PBEsol+DMFT run on TiIrCo4 (F-43m), +1.2% uniaxial strain along [001] finished: Sommerfeld coefficient γ = 88.20 mJ/(mol K²)
PBEsol+DMFT run on PtNiB2 (Pmn21) finished: Sommerfeld coefficient γ = 3.200 mJ/(mol K²)
PBEsol+DMFT run on Cr2Rh2C(10-11) surface (R-3m), 4.7 Å film finished: Sommerfeld coefficient γ = 21.720 mJ/(mol K²)
PBEsol+DMFT run on Ti2CGe MAX phase (P63/mmc) finished: Sommerfeld coefficient γ = 5.024 mJ/(mol K²); vs experiment: Sommerfeld coefficient 4.8 mJ/(mol K²) (at low temperatures, from the heat capacity)
PBEsol+DMFT run on BaNi2P2 (I4/mmm), at 3 GPa finished: Sommerfeld coefficient γ = 8.765 mJ/(mol K²)
PBEsol+DMFT run on Sc2FeAg(110) surface (P4/mmm), 4.4 Å film finished: Sommerfeld coefficient γ = 25.208 mJ/(mol K²)
PBEsol+DMFT run on Y2Ni2Se(11-20) surface (R-3m), 7.8 Å film finished: Sommerfeld coefficient γ = 7.365 mJ/(mol K²)
PBEsol+DMFT run on Ti4N (Cmmm) finished: Sommerfeld coefficient γ = 8.740 mJ/(mol K²)
PBEsol+DMFT run on HfRuCoAl (F-43m) finished: Sommerfeld coefficient γ = 0.660 mJ/(mol K²)
PBEsol+DMFT run on PdSn2 (Fm-3m), +3% uniaxial strain along [001], other dimensions held finished: Sommerfeld coefficient γ = 2.955 mJ/(mol K²); vs experiment: PdSn2 (I41/acd): Sommerfeld coefficient 5.13 mJ/(mol K²) (at low temperatures, from the heat capacity, on a single crystal)
PBEsol+DMFT run on MnTe2 (Pnnm) finished: Sommerfeld coefficient γ = 53.61 mJ/(mol K²)
PBEsol+DMFT run on In4Co (Ibam), on the lattice of Mg4Co finished: Sommerfeld coefficient γ = 8.350 mJ/(mol K²)
PBEsol+DMFT run on Ta4WCr (P4/mmm) finished: Sommerfeld coefficient γ = 16.710 mJ/(mol K²)
PBEsol+DMFT run on Y5Mo2S12 (C2/m) finished: Sommerfeld coefficient γ = 26.32 mJ/(mol K²)
PBEsol+DMFT run on RhCo3 (P-6m2), on the lattice of FeCo3 finished: Sommerfeld coefficient γ = 42.20 mJ/(mol K²)
PBEsol+DMFT run on 1T-PdSe2 finished: Sommerfeld coefficient γ = 3.123 mJ/(mol K²)